Simulation summary

According to PBEsol, trigonal Br1 O6 Rh1 Sr1 (#149) has a hole mass (harmonic mean over directions) of 1.349 m_e, a shear modulus (Hill average) of 48.31 GPa, a Young's modulus (Hill average) of 124.9 GPa, an elastic constant C11 of 217.1 GPa and an elastic constant C12 of 98.88 GPa. At the r²SCAN+rVV10 level, trigonal Br3 H2 I1 Np2 (#156) shows a formation energy of -1.47 eV per atom. According to r²SCAN with HSE06 band edges, Ce on Ga's site in CuAu-ordered Ga2AsP (P-4m2) has a unpaired electrons (charge +1) of 0.00 and a unpaired electrons (charge 0) of 1. According to r²SCAN+rVV10, SrLaY2Se4 (P2/m) has an elastic constant (C11) of 124 GPa, an elastic constant (C12) of 36.7 GPa, an elastic constant (C13) of 56.5 GPa, an elastic constant (C22) of 124 GPa, an elastic constant (C23) of 56.9 GPa and an elastic constant (C33) of 107 GPa. At the r²SCAN with HSE06 band edges level, Cl on O's site in Gd2S3-type Y2O3 (Pnma) (site 4c at 0.03 0.25 0.39, in the growth that favours it most) shows a formation energy with Fermi level at valence band top (charge +1) of -1.69 eV and a formation energy with Fermi level at valence band top (charge 0) of 2.57 eV. According to strained cells' stresses (r²SCAN+rVV10), CdI2-type MgBr<sub>2</sub> has a longitudinal modulus, as AMSET was given it of 38 GPa. At the r²SCAN+U shifted to the HSE06 gap level, tetragonal F6 Fe1 Fr2 (#139) shows a refractive index at 589 nm (across c) of 1.62 and a refractive index at 589 nm (along c) of 1.67. According to r²SCAN+rVV10 with HSE06 band edges, substitutional Ge on the As site (Ge<sub>As</sub>) in tetragonal As2 Cd1 (#98) (in the growth regime where the defect forms most readily) has a formation energy with Fermi level at valence band top (charge 0) of 1.41 eV and a formation energy with Fermi level at valence band top (charge -1) of 1.49 eV. At the r²SCAN+SOC level, holes in defect chalcopyrite ZnGa2Te4 (I-4) shows a highest power factor over relaxation time (300 K) of 6.1 ×10¹⁰ W/(m K² s), a highest power factor over relaxation time (600 K) of 19 ×10¹⁰ W/(m K² s) and a highest power factor over relaxation time (900 K) of 35 ×10¹⁰ W/(m K² s). At the Boltzmann equation in the hybrid HSE06 level, rhombohedral Mo2 O3 (#167) (remark: without scattering by electrons) shows a ratio of the best direction's lattice thermal conductivity to the worst's at 300 K by the Boltzmann equation in HSE06 of 1.39, a lattice thermal conductivity in HSE06 at 300 K in the worst direction of 42.75 W/(m K) and a mean lattice thermal conductivity at 300 K by the Boltzmann equation in HSE06 of 48.27 W/(m K). According to r²SCAN, orthorhombic O4 Sc2 Sr1 (#63) has a shear modulus of 86 GPa and a Young's modulus of 217 GPa. According to r²SCAN, monoclinic ordered Zr<sub>0.5</sub>Ti<sub>0.5</sub>O<sub>2</sub> (#13) has a shear modulus of 47 GPa and a Young's modulus of 130 GPa. When Zr0.5Ti0.5O2 (alloy, Pbcn) is measured, the Young's modulus is 161 GPa (impulse excitation on ceramics of several porosities). At the HSE06 level, Cd4SeSPo2 (I-4) shows a volume of 32.3 Å³ per atom. According to r²SCAN, tetragonal Ag1 Rh1 Ti4 (#123) (remark: metallic, and in good metals electrons carry most of the heat) has an electronic thermal conductivity by Wiedemann Franz at 300 K of 30 W/(m K), a bulk over shear modulus of 2.16, a longitudinal sound speed of 5.78 km/s, a transverse sound speed of 3.10 km/s, a mean sound speed of 3.46 km/s, a Debye temperature of 407 K and a minimum lattice thermal conductivity of 1.0 W/(m K). According to r²SCAN, orthorhombic Fe6 Hf1 Ti5 (#65) has an interband ε2 (3 eV) of 33 and an interband ε2 (5 eV) of 12. According to r²SCAN+SOC, scrutinyite (PbO<sub>2</sub>) (remark: The undoped crystal's own electrons and holes change the coefficient by 10 μV/K or more up to 10²¹ per cm³ at 300 K, up to 10²¹ at 600 K and up to 10²¹ at 900 K, and the second set's often at heavier doping and lower temperature too. Those values, of which some even have their sign reversed, hang on the overlap, and on giving electrons and holes the same relaxation time. r2SCAN can close a real gap) has a undoped conductivity over relaxation time (a, 300 K) of 3.4 ×10¹⁸ per Ω m s, a undoped conductivity over relaxation time (a, 600 K) of 8.5 ×10¹⁸ per Ω m s, a undoped conductivity over relaxation time (a, 900 K) of 14 ×10¹⁸ per Ω m s, a undoped conductivity over relaxation time (b, 300 K) of 3.3 ×10¹⁸ per Ω m s, a undoped conductivity over relaxation time (b, 600 K) of 7.9 ×10¹⁸ per Ω m s and a undoped conductivity over relaxation time (b, 900 K) of 13 ×10¹⁸ per Ω m s. At the r²SCAN level, a (11-23)-oriented trigonal O1 Ti3 surface (#149) (terminated by 3 Ti, with 2 O beneath) shows a surface energy of 1.95 J/m². At the r²SCAN+rVV10 level, hexagonal MgB<sub>2</sub> shows a density of states within about 0.2 eV of the Fermi level of 0.218 states/eV per atom and a mean Fermi velocity of 8.746 10⁵ m/s. At the r²SCAN level, dilute-limit Si incorporation in tetragonal Cu1 P1 Zr4 (#124) (remark: it replaces P) shows a heat of solution at saturation of -0.35 eV and a change of volume of 3.3 Å³ per solute atom. According to HISS, a (1 0 0)-oriented tetragonal C1 N4 Sc5 surface (#87) (10.7 Å thick layer) has a calculated band gap of 0.00 eV. At the LDA level, CdZn4O5 (Immm) (+3% uniaxial strain along [010]) shows a volume of 10.2 Å³ per atom. At the HSE06+SOC level, LaZnPO (P4/nmm) shows a undoped conductivity over relaxation time (a, 900 K) of 0.0017 ×10¹⁸ per Ω m s and a undoped conductivity over relaxation time (c, 900 K) of 0.00027 ×10¹⁸ per Ω m s. At the HSE06 level, monoclinic Cl8 Cr1 Ga2 (#12) shows a sizes of the largest moments within atomic spheres (Cr) of 3.48 μB. At the r²SCAN level, Sc2MnRh3 (P-3m1) shows a shear modulus of 71.1 GPa, a Young's modulus of 185 GPa, a Poisson ratio of 0.30, a density of 8.03 g/cm³, a hydrostatic bulk modulus of 157 GPa and a universal anisotropy index of 0.01.